K2NaZn2H5C4O14 (P21/c, No. 14) was studied in r2SCAN+rVV10, where its average Bader charge of K equals 0.89 e, its average Bader charge of Na equals 0.89 e, its average Bader charge of Zn equals 1.41 e, its average Bader charge of H equals 0.64 e, its average Bader charge of C equals 2.36 e and its average Bader charge of O equals -1.30 e.

ZnMnCrS4 (Imma, No. 74) was studied in r2SCAN, where its ⟨V_Bader⟩(Zn) equals 13.4 Å3, its ⟨V_Bader⟩(Mn) equals 10.0 Å3, its ⟨V_Bader⟩(Cr) equals 9.6 Å3 and its ⟨V_Bader⟩(S) equals 23.5 Å3.

Within HSE06+D3, Ag2InGaTe4 (I-4) is found to have a net spin moment of 0.00 μB per atom.

P42/nmc ZrO2(001) on Pnma LaBO3(101) was studied in r2SCAN+rVV10, where its ideal work of separation (W_sep) equals 1.46 J/m², its minimum atom–atom distance between film and substrate equals 1.55 Å and its interface dipole equals 1.33 eV.

ZrNbCr (Imma, No. 74) was studied in r2SCAN, where its bare plasma frequency ω_pl equals 2.66 eV, its rms Fermi velocity ⟨v_F²⟩^(1/2) equals 2.38 ×10⁵ m/s, its figure of merit ρ_0λ equals 17.7 ×10⁻¹⁶ Ω m², its lowest free-carrier plasma energy equals 2.21 eV, its highest plasma frequency ω_p in any direction equals 3.25 eV and its ρ_0λ along the best axis equals 12.8 ×10⁻¹⁶ Ω m².

Within r2SCAN+rVV10, Ni5PdTe12 (C2/m, No. 12) is found to have a ⟨V_Bader⟩(Ni) of 12.3 Å3, a ⟨V_Bader⟩(Pd) of 17.9 Å3 and a ⟨V_Bader⟩(Te) of 28.9 Å3.

Within PBEsol, a (110)-oriented surface of CaNbO3 (Pnma, No. 62) is found to have a γ_surf of 1.39 J/m².

Within r2SCAN, Au6In (P4/mmm) is found to have an interband part of Im ε(ω) at a photon energy of 3 eV of 8.0 and an interband part of Im ε(ω) at a photon energy of 5 eV of 4.7.

Within r2SCAN+rVV10, Na2HgPdCl6 (P1, No. 1) is found to have a ΔE_hull of 37 meV per atom, a cohesive energy (E_coh) of 2.82 eV/atom, a density of 3.80 g cm⁻³ and a formation enthalpy with spin-orbit coupling of -1.287 eV/atom.

Within r2SCAN, Ca3PbSe4 (Imma, No. 74) is found to have an orientationally averaged effective hole mass (harmonic average) of 0.210 mₑ and a configurational energy (P4/mmm ordering taken as zero) of 0.070 meV per atom.

La3Ir3Ga (Cmcm, No. 63) was studied in r2SCAN, where its elastic tensor component C44 equals 32.8 GPa, its elastic tensor component C55 equals 13.5 GPa and its elastic tensor component C66 equals 20.4 GPa.

amorphous 65.3Al2O3–34.7BaO (mol%) was studied in r2SCAN+rVV10 (remark: a learned potential made the glass; this method failed its lab check; its conductivities tend to be low), where its κ_AF at 300 K equals 0.872 W/(m·K) and its α(300 K) equals 0.426 mm²/s.

Within r2SCAN+U, Na2Ni3F8 (C2/m) is found to have a VBM offset between the two spin channels of 0.05 eV and a spin splitting between the conduction band edges of 0.31 eV.

rutile GeO2 was studied in G₀W₀@r2SCAN (with r2SCAN's spin-orbit coupling added), where its minimum vertical band gap from one-shot GW with spin-orbit coupling equals 4.40 eV and its calculated energy of the minimum direct gap above E_g in G₀W₀ with SO coupling equals 0.00 eV.

Within r2SCAN+rVV10 with HSE06 band edges, zinc-site nickel in ordered Cd0.875Zn0.125Te (F-43m, No. 216) is found to have a number of unpaired electrons in the +1 charge state of 3, a number of unpaired electrons in the 0 charge state of 2 and a number of unpaired electrons in the -1 charge state of 1.

cubic BaMoO3(100) on trigonal Te(10-10) was studied in r2SCAN+rVV10, where its minimum atom–atom distance between film and substrate equals 2.68 Å and its interface dipole equals -1.30 eV.

Within v2-sregTM, a neutral vacancy on the tin sublattice in Ca2SnS4 (Ama2, No. 40) (supercell size: 28 atoms) is found to have a calculated largest E_g near the Fermi energy of 1.487 eV and a calculated highest occupied to lowest unoccupied eigenvalue gap of 1.487 eV. When undoped Ca2SnS4 (orthorhombic) is measured, the band gap is 2.32 eV.

C16H12N2O (P1) was studied in r2SCAN+rVV10, where its elastic tensor component C44 equals 4.1 GPa, its elastic tensor component C55 equals 4.8 GPa, its elastic tensor component C66 equals 3.2 GPa, its elastic tensor component C14 equals 0.1 GPa, its elastic tensor component C15 equals 0.0 GPa and its elastic tensor component C16 equals -1.0 GPa.

Y3Sc2GaN6 (Pmm2, No. 25) (constrained to the Y3Sc2InN6 lattice) was studied in SCAN, where its calculated E_gap equals 0.82 eV.

MnWO4 (P2/c, No. 13) (gap: HSE06, wavelength: 193, thickness: 500) was studied in r2SCAN with independent particles and HSE06's gap, where its variation of the optical absorption onset with polarisation equals 0.09 eV, its absorption coefficient at 193 nm equals 56.76 per μm, its photovoltaic efficiency limit for an absorber thickness of 500 nm equals 0.7 %, its independent-particle electronic dielectric constant equals 5.06 and its V_d equals 16.3. When it is measured, the electronic permittivity is 5.48 (monoclinic wolframite-type, single crystal, along b, 10 K, polarized infrared reflectivity).

L21 Co2VGa was studied in HSE06+D3, where its μ_spin(Co) equals 1.45 μB and its μ_spin(V) equals 0.52 μB.

Within HSE06+BSE, Al2O3 (R3m, No. 160) ((10-10) plane strained biaxially by +1.2%) is found to have a refractive index at 589 nm including excitonic effects of 1.842. When unstrained Al2O3 (sapphire, R-3c) is measured, the refractive index is 1.76 (birefringent).

A (010)-oriented surface of VCrB3 (Cmcm, No. 63) (outermost layer Cr, subsurface B) was studied in r2SCAN, where its isotropic surface stress f (tensile positive) equals -1.5 N/m.

Within r2SCAN, LaMg3In2 (Immm, No. 71) is found to have a reflectance at 450 nm of 60 %, a reflectance at 550 nm of 67 %, a reflectance at 633 nm of 64 % and a reflectance at 650 nm of 63 %.

RbCoFe2Br8 (P1) was studied in HSE06, where its calculated E_gap equals 1.47 eV.

Within r2SCAN+rVV10, a (0001)-oriented surface of CaAl2Si2-type BaCd2As2 (P-3m1, No. 164) is found to have a γ_surf of 0.66 J/m².

Within r2SCAN, MgPd3Ag2 (P-3m1, No. 164) is found to have a lowest zone-center optical phonon frequency (negative if imaginary) of 86.54 cm⁻¹.

Tl3IF2 (P21/m, No. 11) was studied in r2SCAN+rVV10, where its conduction-band density-of-states effective mass equals 0.88 mₑ, its N_C (300 K) equals 2.1e+19 cm^-3, its CB1–CB2 separation equals 0.18 eV, its m_h equals 0.84 mₑ, its hole density-of-states effective mass equals 1.1 mₑ and its effective DOS N_v (T = 300 K) equals 2.9e+19 cm^-3.

Within r2SCAN with HSE06 band edges, a film of crystalline NbC on amorphous HfO2 (remark: a learned potential made the glass; doubtful) is found to have a φ_Bp of 3.817 eV.

Within r2SCAN, Sc10As3Se3 (P-62m, No. 189) is found to have a Sc-3d N(E_F) per eV per Sc atom of 0.65, an As-4s N(E_F) per eV per As atom of 0.003, an As-4p N(E_F) per eV per As atom of 0.055 and a Se-4p N(E_F) per eV per Se atom of 0.050.

Within PET-MAD-S 1.6+D3(BJ) (machine-learned potential), K2ThSnSe2S2 (P2/m, No. 10) is found to have a polycrystalline shear wave velocity of 2.261 km/s and a Debye temperature Θ_D from the average sound velocity of 242.1 K.

A (11-20)-oriented surface of Sr3Al3NbSi2O14 (P321, No. 150) (outermost layer 2 Sr, subsurface 2 O and, on the other side, outermost layer Al, subsurface 2 O) was studied in r2SCAN, where its average surface energy equals 1.63 J/m² and its directionally averaged mean tensile surface stress f equals -0.2 N/m.